Computed values

F30 O6 Te7 (space group #148) / HSE06+BSE / binding energy of the lowest direct exciton 2.131 eV / energy of the lowest bright exciton 3.152 eV / refractive index at 589 nm with excitons 1.632
rocksalt potassium chloride / DD-r2SCANH / theoretical band gap 8.94 eV; vs experiment: band gap = 8.4 eV (direct)
Zn2PbSiSbP3 (space group P1) / r2SCAN+rVV10 / formation energy -0.12 eV/atom
Th2S3-type titanium(III) oxide (space group #62) / r2SCAN+U / bulk modulus 209 GPa; vs experiment: bulk modulus = 258.3 GPa (powder, synchrotron X-ray diffraction under pressure)
Co1 Ni1 (space group #62) / r2SCAN / shear modulus 105 GPa / Young's modulus 272 GPa / Poisson ratio 0.30 / density 9.21 g/cm³ / hydrostatic bulk modulus 224 GPa / universal anisotropy index 0.45; vs experiment: Co1 Ni1 (fcc, Fm-3m): shear modulus = 69.6 GPa, Young's modulus = 183.4 GPa (tensile test)
Mo1 Rh7 (space group #225), neutral interstitial carbon (C_i), calculated in a cell of 32 atoms / vdW-DF-cx / density of states within about 0.4 eV of the Fermi level 1.153 states/eV per atom
C6H3N5 (space group P21/c) / r2SCAN+rVV10 / mean Bader basin volume (C) 10.0 Å³ / mean Bader basin volume (H) 5.7 Å³ / mean Bader basin volume (N) 14.9 Å³
H2 S1 Sn1 (space group #8), in the GeSH2 lattice / HSE06+BSE / binding energy of the lowest direct exciton 0.495 eV / energy of the lowest bright exciton 2.585 eV
In1 Rh4 Y5 (space group #123) / r2SCAN / mean Bader basin volume (Y) 15.3 Å³ / mean Bader basin volume (Rh) 25.9 Å³ / mean Bader basin volume (In) 32.9 Å³
Ba1 Hf1 N2 (space group #129), potassium substituting for barium (K_Ba), at the allowed chemical potentials that minimize its formation energy / r2SCAN with HSE06 band edges / formation energy with Fermi level at valence band top (charge 0) 2.11 eV / formation energy with Fermi level at valence band top (charge -1) 2.13 eV
yttrium monoxide (space group #59) / HSE06 / theoretical least direct gap 0.76 eV
Al1 Ni1 Ta4 (space group #124) / r2SCAN / density 13.70 g/cm³ / energy above competing phases 46 meV/atom / cohesive energy 6.91 eV/atom / states at Fermi level 0.70 per eV per atom
Pr4As3 (space group I-43d) / r2SCAN+rVV10 / permittivity at 633 nm (ε1) 4.1 / permittivity at 633 nm (ε2) 10
As4 Ca1 Co3 Rh3 (space group #187) / r2SCAN / states at the Fermi level per eV per atom of its element (Ca 3d) 0.20 / states at the Fermi level per eV per atom of its element (Co 3d) 0.52 / states at the Fermi level per eV per atom of its element (Rh 4d) 0.45 / states at the Fermi level per eV per atom of its element (As 4s) 0.012 / states at the Fermi level per eV per atom of its element (As 4p) 0.29
SrGeS2 (space group Pmc21) / r2SCAN / switching barrier upper bound 87.0 meV/atom / polar well depth upper bound 87.0 meV/atom / ideal switching field upper bound 20.7 MV/cm / non-polar reference's energy above the crystal 87.0 meV/atom
F5 K3 Np1 O2 (space group #88), Np-237 Mossbauer data / r2SCAN / isomer shift against NpAl2 (Np) -54 mm/s
barium dititanate (space group #5) / HSE06 / theoretical smallest direct gap 4.309 eV
PZT 50/50 (010) (space group #8), top layer a half layer of O, then Pb2ZrTiO2, from the bulk band edges / r2SCAN / surface electron affinity 3.21 eV
Ba2 O6 Sr1 Te1 (space group #12) / r2SCAN / mean Bader charge (Ba) 1.60 e / mean Bader charge (Sr) 1.60 e / mean Bader charge (Te) 3.41 e / mean Bader charge (O) -1.37 e
Sb1 Te3 (space group #123) / r2SCAN+rVV10 / states at the Fermi level 0.57 per eV per atom
C1 O1 Y2 (space group #15) / r2SCAN / resistivity times mean free path along worst axis 332 ×10⁻¹⁶ Ω m²
K3 Na1 Se8 Sn3 (space group #125) / B3LYP / theoretical band gap 2.65 eV; vs experiment: K3 Na1 Se8 Sn3 (tetragonal): band gap = 2.2 eV
Rb2Mn2(SO4)3 (space group P213) / r2SCAN+U / mean Bader charge (Rb) 0.91 e / mean Bader charge (Mn) 1.66 e / mean Bader charge (S) 4.09 e / mean Bader charge (O) -1.45 e
Pt1 Se8 Sn1 Zr2 (space group #156), (0001)-plane biaxial strain: +3%, cell clamped out of plane / rVV10 / lowest optical phonon at the zone centre (negative if imaginary) 13.67 cm⁻¹
Ba6PdAg (space group P-31c), (10-10) surface, ending in half a plane of Ba4Pd2 over Ba4Ag / r2SCAN / outer atoms move out from slab middle (Ba) -0.58 Å / outer atoms move out from slab middle (Pd) -2.66 Å
Ca2 In1 Ir1 N1 (space group #123) / optB86b-vdW (remark: doubtful: it includes the strain energy of another functional's geometry) / formation energy -0.64 eV/atom
In3 O6 V1 (space group #148) / r2SCAN+U / mean Bader basin volume (In) 12.3 Å³ / mean Bader basin volume (V) 7.9 Å³ / mean Bader basin volume (O) 13.2 Å³
Ag2 Ge1 Se2 Te2 Zn1 (space group #5) / HSE06 / theoretical smallest direct gap 0.586 eV
O12 U1 Y6 (space group #148) / r2SCAN / elastic constant (C15) 5.3 GPa
Bi2 In1 Se4 (space group #166), 2D sheet, thickness 1 layer / r2SCAN+D3(BJ) / cleavage energy 0.34 J/m2
Cu5 Sc1 (space group #191) / r2SCAN / nearest neighbours (Cu–Cu) 2.42 Å / nearest neighbours (Sc–Cu) 2.80 Å
strontium yttrium oxide (space group #62), mobile holes (h⁺) / HSE06+SOC / Seebeck coefficient at 600 K (doping 1e+18 per cm³) 745 μV/K / Seebeck coefficient at 600 K (doping 1e+19 per cm³) 546 μV/K / Seebeck coefficient at 600 K (doping 1e+20 per cm³) 350 μV/K / Seebeck coefficient at 600 K (doping 1e+21 per cm³) 167 μV/K